DFT results

* CrHfB4 in Cmmm: r2SCAN volume 8.9 Å³ per atom
* Na6Ge2S7 in C2/c: r2SCAN volume 23.0 Å³ per atom [measured: volume = 23.06 Å³/atom (diffraction)]
* c-boron monoarsenide, +2% biaxial strain in the (110) plane: PBEsol volume 14.1 Å³ per atom [measured: unstrained BAs (F-43m): volume = 13.63 Å³/atom (diffraction)]
* Al2BAs3 in Imm2: TM volume 19.3 Å³ per atom
* Sc4PTe2Se in P2/m: r2SCAN volume 22.4 Å³ per atom
* NiLa2O5 in Pc: r2SCAN+U volume 13.2 Å³ per atom
* AlCuTi2 in Pmmm: EAM (force field) (remark: doubtful: it relaxed to a cell whose proportions differ from the given one's by over 8%) volume 16.1 Å³ per atom
* Rb2Cu(SO4)2·6H2O in P2_1/c: r2SCAN+U volume 11.0 Å³ per atom [measured: volume = 11.08 Å³/atom (298 K, diffraction)]
* NiNa2O2 in Immm: r2SCAN+U volume 12.2 Å³ per atom [measured: NiNa2O2 (Cmc21): volume = 11.84 Å³/atom (diffraction)]
* B3P2Sb in P3m1, +1% biaxial strain in the (0001) plane: HSE06 volume 13.8 Å³ per atom
* anatase titanium(IV) oxide: r2SCAN volume 11.5 Å³ per atom [measured: volume = 12.01 Å³/atom (diffraction)]
* Zn5RuNi4 in Pmmm: r2SCAN volume 12.0 Å³ per atom
* Ni4YGe2 in P4_2/mnm: r2SCAN volume 13.9 Å³ per atom
* B82 InNi2: PET-OMat-S (machine-learned potential) volume 14.0 Å³ per atom [measured: volume = 13.56 Å³/atom (diffraction)]
* LiKO in Pnma: r2SCAN volume 14.9 Å³ per atom
* Ga2InY3La3Ge3 in C2: r2SCAN+rVV10+SOC volume 25.9 Å³ per atom
* ZrS2Br2 in C2/m: rVV10 volume 26.6 Å³ per atom
* Ru2VZr in P4/mmm: r2SCAN volume 15.4 Å³ per atom
* KGaSi3O8 in P-1: r2SCAN volume 14.3 Å³ per atom
* phenakite-type dilithium tetrafluoroberyllate: r2SCAN0 volume 10.5 Å³ per atom [measured: volume = 10.82 Å³/atom (diffraction)]
* Ta3V2W3 in Immm: r2SCAN volume 16.1 Å³ per atom
* TiZr2B6 in P6/mmm: r2SCAN volume 9.7 Å³ per atom
* 2H-molybdenum(IV) telluride, -1.5% uniaxial strain along [1-100]: rVV10 volume 26.4 Å³ per atom [measured: unstrained MoTe2 (P63/mmc): volume = 24.96 Å³/atom (diffraction)]
* Li3InSc8Ni4 in I4/mmm: PET-OMat-S (machine-learned potential) volume 19.0 Å³ per atom